Crystal; Symmetry; experiment; Method; Result
Sr2CaZn; I4/mmm, No. 139; -; DFT (r2SCAN); "magnitude of CQ(Zn) 1.35 MHz; highest-frequency Zn NQR line 0.405 MHz"
ordered Ba0.5Ca0.5MgIn; P-3m1, No. 164; -; DFT (r2SCAN); "magnitude of CQ(Ca) 0.424 MHz; highest-frequency Ca NQR line 0.091 MHz; electric field gradient Vzz at Mg 1.34 ×10²¹ V/m²; Mg quadrupolar asymmetry parameter ηQ 0.00; magnitude of CQ(Mg) 6.46 MHz; highest-frequency Mg NQR line 1.94 MHz"
ZnCoSnF6; P312, No. 149; -; r2SCAN+U; "magnitude of CQ(Co) 97.3 MHz; highest-frequency Co NQR line 20.8 MHz; electric field gradient Vzz at Sn -1.78 ×10²¹ V/m²; Sn quadrupolar asymmetry parameter ηQ 0.00; electric field gradient Vzz at F -6.58 ×10²¹ V/m²; F quadrupolar asymmetry parameter ηQ 0.14"
LaNiAu; C2/m; -; DFT (r2SCAN); "magnitude of CQ(Ni) 12.9 MHz; highest-frequency Ni NQR line 6.96 MHz"
C4H10N8NiS2; C2/c, No. 15; -; r2SCAN+rVV10; "magnitude of CQ(S) 36.3 MHz; highest-frequency S NQR line 18.6 MHz"
CaCu2Zn; P63/mmc, No. 194; -; DFT (r2SCAN); "magnitude of CQ(Cu) 29.6 MHz; highest-frequency Cu NQR line 14.8 MHz; electric field gradient Vzz at Zn 8.27 ×10²¹ V/m²; Zn quadrupolar asymmetry parameter ηQ 0.00; magnitude of CQ(Zn) 24.4 MHz; highest-frequency Zn NQR line 7.32 MHz"
ScHfSb2; R-3m; -; DFT (r2SCAN); "magnitude of CQ(Hf) 281 MHz; highest-frequency Hf NQR line 60.3 MHz; electric field gradient Vzz at Sb -0.50 ×10²¹ V/m²; Sb quadrupolar asymmetry parameter ηQ 0.00; magnitude of CQ(Sb) 6.55 MHz; highest-frequency Sb NQR line 1.97 MHz"
ZnGa6Al; Amm2, No. 38; -; DFT (r2SCAN); "magnitude of CQ(Al) 3.11 MHz; highest-frequency Al NQR line 0.884 MHz"
SrNi2Si; Pmmn, No. 59; -; DFT (r2SCAN); "magnitude of CQ(Ni) 22.2 MHz; highest-frequency Ni NQR line 11.3 MHz; electric field gradient Vzz at Si 4.27 ×10²¹ V/m²; Si quadrupolar asymmetry parameter ηQ 0.23"
Mn2Ru3Ga; Cmmm; -; DFT (r2SCAN); "magnitude of CQ(Ga) 8.45 MHz; highest-frequency Ga NQR line 4.37 MHz"
Sc12Co6In; Im-3, No. 204; -; DFT (r2SCAN); "magnitude of CQ(Co) 56.2 MHz; highest-frequency Co NQR line 11.3 MHz; electric field gradient Vzz at In 0.00 ×10²¹ V/m²"
Cs2PuCl4F2; C2/m, No. 12; -; r2SCAN+U; "magnitude of CQ(Cl) 11.3 MHz; highest-frequency Cl NQR line 5.75 MHz; electric field gradient Vzz at F -3.32 ×10²¹ V/m²; F quadrupolar asymmetry parameter ηQ 0.93"
CsHgNbCl6; P312, No. 149; -; r2SCAN+rVV10; "magnitude of CQ(Nb) 1.10 MHz; highest-frequency Nb NQR line 0.184 MHz; electric field gradient Vzz at Cl 7.41 ×10²¹ V/m²; Cl quadrupolar asymmetry parameter ηQ 0.43; magnitude of CQ(Cl) 14.6 MHz; highest-frequency Cl NQR line 7.53 MHz"
Y3CoAl3Ge2; P-62m, No. 189; -; DFT (r2SCAN); "magnitude of CQ(Ge) 45.9 MHz; highest-frequency Ge NQR line 7.65 MHz"
Hf3Pt3Zn2; P63/mcm, No. 193; -; DFT (r2SCAN); "magnitude of CQ(Zn) 0.928 MHz; highest-frequency Zn NQR line 0.279 MHz"
Y2RhPd; P4/mmm, No. 123; -; DFT (r2SCAN); "magnitude of CQ(Pd) 11.8 MHz; highest-frequency Pd NQR line 3.54 MHz"
Ti2V3Al2; C2/m; -; DFT (r2SCAN); "magnitude of CQ(Al) 3.62 MHz; highest-frequency Al NQR line 1.03 MHz"
KTaOBr4; C2, No. 5; -; r2SCAN+rVV10; "magnitude of CQ(Ta) 4451 MHz; highest-frequency Ta NQR line 953 MHz; electric field gradient Vzz at O -0.96 ×10²¹ V/m²; O quadrupolar asymmetry parameter ηQ 0.65; magnitude of CQ(O) 0.596 MHz; highest-frequency O NQR line 0.167 MHz"
Na2CrIr2S6; C2/m, No. 12; -; DFT (r2SCAN); "magnitude of CQ(Cr) 5.62 MHz; highest-frequency Cr NQR line 2.99 MHz"
Li2MgMnF6; R3, No. 146; -; r2SCAN+U; "magnitude of CQ(Mn) 8.86 MHz; highest-frequency Mn NQR line 2.66 MHz"
Li2ZrN2; P-3m1; -; DFT (r2SCAN); "magnitude of CQ(Zr) 10.3 MHz; highest-frequency Zr NQR line 3.09 MHz; electric field gradient Vzz at N 0.41 ×10²¹ V/m²; N quadrupolar asymmetry parameter ηQ 0.00; magnitude of CQ(N) 0.202 MHz; highest-frequency N NQR line 0.152 MHz"
HfAu4Al2; R-3m, No. 166; -; DFT (r2SCAN); "magnitude of CQ(Al) 3.68 MHz; highest-frequency Al NQR line 1.10 MHz"
BaCuPuTe3; Cmcm; -; r2SCAN+rVV10; "magnitude of CQ(Cu) 4.85 MHz; highest-frequency Cu NQR line 2.56 MHz"
Hf2FeIr2CuGa2; P-4m2, No. 115; -; DFT (r2SCAN); "magnitude of CQ(Ga) 4.93 MHz; highest-frequency Ga NQR line 2.62 MHz"
Sc6MnBi2; P-62m, No. 189; -; DFT (r2SCAN); "magnitude of CQ(Bi) 43.2 MHz; highest-frequency Bi NQR line 7.20 MHz"
ZnAl2Br8; C2/m; -; r2SCAN+rVV10; "magnitude of CQ(Al) 4.98 MHz; highest-frequency Al NQR line 1.37 MHz"
Li2LaCeO2Se2; P4mm, No. 99; -; DFT (r2SCAN); "magnitude of CQ(La) 47.0 MHz; highest-frequency La NQR line 10.1 MHz; electric field gradient Vzz at O -0.59 ×10²¹ V/m²; O quadrupolar asymmetry parameter ηQ 0.51; magnitude of CQ(O) 0.362 MHz; highest-frequency O NQR line 0.104 MHz"
Ba2Cu3ScO6; P4/mmm, No. 123; -; r2SCAN+U; "magnitude of CQ(Sc) 1.17 MHz; highest-frequency Sc NQR line 0.251 MHz"
MgZrTi3S8; R-3m, No. 166; -; DFT (r2SCAN); "magnitude of CQ(Zr) 9.65 MHz; highest-frequency Zr NQR line 2.89 MHz; electric field gradient Vzz at Ti -2.26 ×10²¹ V/m²; Ti quadrupolar asymmetry parameter ηQ 0.62; magnitude of CQ(Ti) 13.5 MHz; highest-frequency Ti NQR line 2.78 MHz"
C12H16CaK2N12O16; C2/m, No. 12; -; r2SCAN+rVV10; "magnitude of CQ(Ca) 1.80 MHz; highest-frequency Ca NQR line 0.385 MHz"
YRuBN; P4/nmm; -; DFT (r2SCAN); "magnitude of CQ(N) 0.329 MHz; highest-frequency N NQR line 0.247 MHz"
tetragonal scheelite bismuth orthovanadate; I41/a, No. 88; BiVO4 (C2/c): quadrupole coupling 4.97 MHz (for V, for ⁵¹V, by solid-state nuclear magnetic resonance, on a polycrystal); DFT (r2SCAN); "magnitude of CQ(V) 5.32 MHz; highest-frequency V NQR line 1.14 MHz; electric field gradient Vzz at O -4.00 ×10²¹ V/m²; O quadrupolar asymmetry parameter ηQ 0.45; magnitude of CQ(O) 2.48 MHz; highest-frequency O NQR line 0.716 MHz"